ScMn2Ga5 [I4/mmm], (101) surface, ending in half a plane of Ga over Ga and Mn / r2SCAN / shift of the outer Ga atoms toward the vacuum, relative to the slab midplane: -0.08 Å
Bi2TeS2 [R-3m] / r2SCAN+rVV10 and r2SCAN / mean LO phonon frequency ωLO: 22 meV
MnPd3Pt4 [C2/m] / r2SCAN / volume dependence of the magnetic moment, ∂ln m/∂ln V: 0.34 / bulk modulus (K): 215 GPa
Ba4MnFeNbSbO12 [P42mc] / r2SCAN / maximum altermagnetic splitting ΔE_max: 0.35 eV / average AM spin splitting: 0.082 eV / energy by which the lowest altermagnetic ordering is favored over its best non-AM competitor: 8.4 meV per magnetic atom
Pt2Ag8Au [C2/m] / r2SCAN / L* (CIELAB colour): 83 / a*: 1 / CIELAB b*: 7 / C*ab: 7
Ga2SiS [I-42d], Sn dopant on a Ga site / HSE06 (remark: further charges may be stable) / E(-/+) - E_VBM: 1.60 eV / E_CBM - E(-/+): 0.51 eV
Sr2Bi2O2Se3 [C2/m], neutral O vacancy, O-rich / r2SCAN / unrelaxed E_form: 4.25 eV / ΔM_tot: 0.0 μ_B
Ca2AuSb [Fm-3m], Sb-site vacancy / DD-RSH-CAM / E(0/+) - E_VBM: 0.18 eV / E_CBM - E(0/+): 0.00 eV
Fe3VO7 [R3m] / r2SCAN+U / calculated density: 4.03 g cm⁻³
Ni12Ge12H [Amm2], no spin / r2SCAN / mean atomic volume: 13.4 Å^3/atom
A15 V3Pd, +1.5% uniaxial strain along [111], other dimensions held / MEAM (force field) / strain energy: 2.834 meV/atom / longitudinal stress in uniaxial tension (+) or compression (−): 4.179 GPa
Ge0.938V0.062S [Pnma], random alloy / r2SCAN+rVV10 / heat of mixing: 32.9 meV/atom / enthalpic interaction parameter: 1.124 eV per shared site / calculated density: 4.15 g cm⁻³
Mg2AgAu [Fm-3m] / r2SCAN / ħω_p (intraband, unscreened): 8.35 eV / lowest plasmon frequency: 7.85 eV / LSPR quality factor −ε′/ε″ (λ = 633 nm): 0.65 / solar absorptance of an opaque sample: 18 % / visible transmittance T_vis at a film thickness of 10 nm: 19 % / mean ε2 over 800–2500 nm (interband only, no Drude term): 18
Sr2RuIO6 [R-3] / r2SCAN+rVV10 / mean atomic volume: 15.3 Å^3/atom
Y3Pd4Sn [Pm] / r2SCAN / Bader volume averaged over Y sites: 15.8 Å³ / Bader volume averaged over Pd sites: 24.7 Å³ / Bader volume averaged over Sn sites: 23.0 Å³
Cd4SeS3 [Pmn21] / r2SCAN+rVV10 shifted to the HSE06 gap / long-wavelength index of refraction: 2.33 / high-frequency dielectric constant: 5.43 / index of refraction at 589 nm: 2.62 / birefringence Δn at long wavelengths: 0.011 / optical birefringence at 589 nm: 0.020 / photon energy at which the direct absorption coefficient reaches 1 μm⁻¹: 2.08 eV; vs experiment: CdSe0.25S0.75 (alloy, P63mc): refractive index = 2.32 (film, transmission)